compound, space group, system, functional, remark, highest optical phonon frequency at Γ [cm^-1], experimental value
Cs2HgGeSe4, I-42m, -2.4% uniaxial strain along [110], GGA-PBEsol, without LO-TO splitting, 263, -
monoclinic Al₂S₃ (dialuminum trisulfide), C2/m, at the lattice parameters of Ga₂S₃, r2SCAN+D3(BJ), without LO-TO splitting, 546, -
santarosaite (copper(II) metaborate), -, -, r²SCAN, without LO-TO splitting, 1197, -
Cd3N2, R-3c, -, PET-OMat-S (machine-learned potential), without LO-TO splitting, 415, -
tetragonal AlCrSnO₆, P4₂nm, -, r2SCAN+U, without LO-TO splitting, 789, -
tetragonal Cu₄Sn, I4/m, under biaxial strain of -0.8% in the (001) plane, PET-MAD-S 1.6 (machine-learned potential), without LO-TO splitting, 201, -
trigonal YSc₅N₆, P3̄m1, -, GGA-PBEsol, without LO-TO splitting, 631, -
C46H54Si2, P-1, -, rVV10, without LO-TO splitting, 3135, -
orthorhombic Si₂CN₄, Aea2, [100] axis strained uniaxially by -1.2%, HISS, without LO-TO splitting, 2395, -
trigonal RbHgTlCl₆, P312, -, MACE-MPA-0 (machine-learned potential), without LO-TO splitting, 254, -
SO2, Pmc21, -, HSE06+D3, without LO-TO splitting, 1262, SO2 (Aea2): highest zone-centre phonon 1322 cm⁻¹ (infrared absorption)
trigonal PtPbBiO₆, P312, -, HSE, without LO-TO splitting, 586, -